First-principles data

Q: What does r2SCAN+rVV10 give for Ti$_{3}$SBr$_{7}$ (P3m1)?
A: The calculated bandgap energy is 0.90 eV.

Task: estimate the PET-OMAD, quasi-harmonic to first order (on a structure that the potential relaxed and DFT didn't) result for Ti$_{2}$CS MAX phase.
Answer: orientationally averaged coefficient of linear thermal expansion α at room temperature from a machine-learned interatomic potential 7.4 10⁻⁶/K, mean linear thermal expansion coefficient from 300 to 1000 K predicted by a machine-learning potential 8.8 10⁻⁶/K, a-axis CTE at room temperature (MLIP) 5.4 10⁻⁶/K, linear thermal expansion coefficient along the b axis at room temperature from a machine-learned potential 5.4 10⁻⁶/K and thermal expansion coefficient along the c axis at room temperature from a machine-learned potential 11.5 10⁻⁶/K
As measured, it has a linear thermal expansion coefficient of 9.3 10⁻⁶/K (211 MAX phase, polycrystal, dilatometry), a linear thermal expansion coefficient of 8.6 10⁻⁶/K (powder, in the basal plane, 298 to 1073 K, high-temperature X-ray diffraction) and a linear thermal expansion coefficient of 8.7 10⁻⁶/K (powder, along c, 298 to 1073 K, high-temperature X-ray diffraction).

Q: What does DFT-PBEsol give for Al$_{4}$AsP$_{3}$ (P$\bar{4}$3m)?
A: The conduction-band effective mass is 0.29 m₀.

Q: What does DFT (LDA) give for wurtzite AlN (P63mc)?
A: The hole effective mass m$_{h}$* harmonically averaged over directions is 0.674 m₀.

Task: estimate the r2SCAN+D3(BJ)-ATM result for a 2D slab of TiPBr (P3m1) (3 layers).
Answer: cleavage energy E$_{cl}$ 0.34 J/m²

Q: What does PBEsol+DMFT at 600 K, paramagnetic give for Li$_{4}$FeSb$_{2}$ (P4$_{1}$22) (double counting: following, kelvin: 600)?
A: The DMFT spectral gap in the paramagnetic state is 0.2 eV, the largest long-lived local moment along one axis in paramagnetic DMFT is 3.8 μ_B and the largest single-axis instantaneous local moment from dynamical mean-field theory is 3.81 μ_B.

Q: What does r2SCAN+rVV10 give for NaBaBi (F$\bar{4}$3m)?
A: The ρ is 4.80 g/cm3, the energy relative to competing phases is 100 meV/atom and the cohesive energy is 2.84 eV atom⁻¹.

Q: What does PET-OMat-S (machine-learned potential) give for cubic SrF2 (Fm-3m) (-1.6% biaxial strain in the (001) plane) (remark: without LO-TO splitting)?
A: The highest optical phonon frequency at Γ is 287 cm-1.
When unstrained SrF2 (fluorite, Fm-3m) is measured, the highest zone-centre phonon is 383 cm⁻¹ (300 K).

Task: estimate the HSE06, on the structure from r2SCAN+rVV10, of the electrons alone, at long wavelengths result for KBF$_{4}$ (I$\bar{4}$2m).
Answer: refractive index from the HSE06 hybrid functional 1.307 and birefringence at the HSE06 level 0.012
As measured, KBF4 (Pnma) has a size of the birefringence of 0.001. As measured, KBF4 (avogadrite, Pnma) has a refractive index of 1.3 (at 589 nm).

Task: estimate the DFT-HSE06 result for NaCaBN2 (Cmcm).
Answer: net magnetic moment μ 0.00 μ_B/atom

Task: estimate the r2SCAN+rVV10 result for Tl$_{2}$CdTe$_{2}$ (Ibam).
Answer: ρ 7.36 g/cm3 and cohesive energy 2.57 eV atom⁻¹

Task: estimate the PET-OMAD, quasi-harmonic to first order (on a structure that the potential relaxed and DFT didn't) result for Nb4SnC2As (P-6m2).
Answer: orientationally averaged coefficient of linear thermal expansion α at room temperature from a machine-learned interatomic potential 7.2 10⁻⁶/K, a-axis CTE at room temperature (MLIP) 4.3 10⁻⁶/K, linear thermal expansion coefficient along the b axis at room temperature from a machine-learned potential 4.3 10⁻⁶/K and thermal expansion coefficient along the c axis at room temperature from a machine-learned potential 12.9 10⁻⁶/K

Task: estimate the DFT-r2SCAN result for filled skutterudite Fe4UP12.
Answer: ρ 5.95 g/cm3, energy relative to competing phases -38 meV/atom and cohesive energy 4.36 eV atom⁻¹

Q: What does DFT-PBEsol give for the Sc$_{3}$InN$_{4}$(110) surface (P4/mmm) (9.0 Å film)?
A: The valence band maximum below the vacuum level is 3.97 eV.

Q: What does DFT-r2SCAN give for a sheet of SnSe2 (two layers, turned 180°, Se over Se)?
A: The calculated min. direct gap is 1.246 eV.

Q: What does DFT-r2SCAN give for Cs2CoBr4 (Pnma)?
A: The ρ is 3.98 g/cm3, the energy relative to competing phases is -20 meV/atom and the cohesive energy is 3.14 eV atom⁻¹.

Q: What does DFT-HSE06 give for Al$_{2}$AsSb (P$\bar{4}$m2) (+2.4% uniaxial strain along [001], other dimensions held)?
A: The calculated bandgap energy is 1.39 eV.

Q: What does r2SCAN+D4 give for GeBrF (Aem2)?
A: The volume is 23.2 A^3/atom.

Task: estimate the r2SCAN+rVV10 result for Sr$_{3}$Cd$_{6}$Sb$_{4}$P$_{2}$ (C2/m).
Answer: ρ 5.88 g/cm3 and cohesive energy 2.79 eV atom⁻¹

Q: What does DFT-r2SCAN give for Li$_{6}$SmRh (P4mm)?
A: The ρ is 2.93 g/cm3, the energy relative to competing phases is 45 meV/atom and the total density of states (TDOS) at E$_{F}$ is 0.44 per eV per atom.

Q: What does r2SCAN+rVV10 give for huntite-type YSc$_{3}$(BO$_{3}$)$_{4}$?
A: The ρ is 3.56 g/cm3, the energy relative to competing phases is 23 meV/atom and the cohesive energy is 7.14 eV atom⁻¹.

Task: estimate the vdW-DF-C09 result for WMoS$_{2}$Te$_{2}$ (Cm) (remark: doubtful).
Answer: conduction-band effective mass 0.50 m₀

Q: What does r2SCAN+rVV10 give for NaHSe (Ama2)?
A: The ρ is 2.33 g/cm3, the energy relative to competing phases is 25 meV/atom and the cohesive energy is 2.74 eV atom⁻¹.

Q: What does DFT-PBEsol give for Ge$_{3}$Si (P3m1) (-4.5% biaxial strain in the (0001) plane)?
A: The volume is 20.4 A^3/atom.

Q: What does DFT-r2SCAN give for Ta$_{2}$NiSi$_{2}$ (P4/mbm)?
A: The ρ is 11.19 g/cm3, the energy relative to competing phases is 238 meV/atom, the cohesive energy is 6.44 eV atom⁻¹ and the total density of states (TDOS) at E$_{F}$ is 0.48 per eV per atom.

Q: What does DFT-r2SCAN give for TlNO$_{2}$ (Amm2)?
A: The ρ is 6.16 g/cm3, the energy relative to competing phases is 152 meV/atom and the cohesive energy is 3.56 eV atom⁻¹.
In the lab, TlNO2 (CsCl type, Pm-3m) shows a density of 5.7 g/cm³ (single crystal, displacement in xylene).

Task: estimate the DFT-r2SCAN result for LaAuPb (P6$_{3}$mc).
Answer: calculated bandgap energy 0.00 eV

Q: What does DFT-HSE06 give for zinc blende InAs (at 1.5 GPa)?
A: The calculated bandgap energy is 0.37 eV.
Measurements on InAs (sphalerite, F-43m) at ambient pressure find a band gap of 0.36 eV (at Γ).

Q: What does DFT-PBEsol give for cubic K$_{3}$Bi (Fm$\bar{3}$m) (at 1.5 GPa)?
A: The frequency of the lowest Γ-point optical mode (negative values denote imaginary frequencies) is 67.36 cm-1.

Task: estimate the DFT-HSE06 result for MoO$_{3}$·2H$_{2}$O (P1).
Answer: calculated bandgap energy 3.57 eV

Task: estimate the DFT-r2SCAN result for TlMnSe2 (P-3m1).
Answer: E$_{form}$ -0.66 eV atom⁻¹

Task: estimate the DFT-r2SCAN result for ZrMoC (I4$_{1}$md).
Answer: volume 14.8 A^3/atom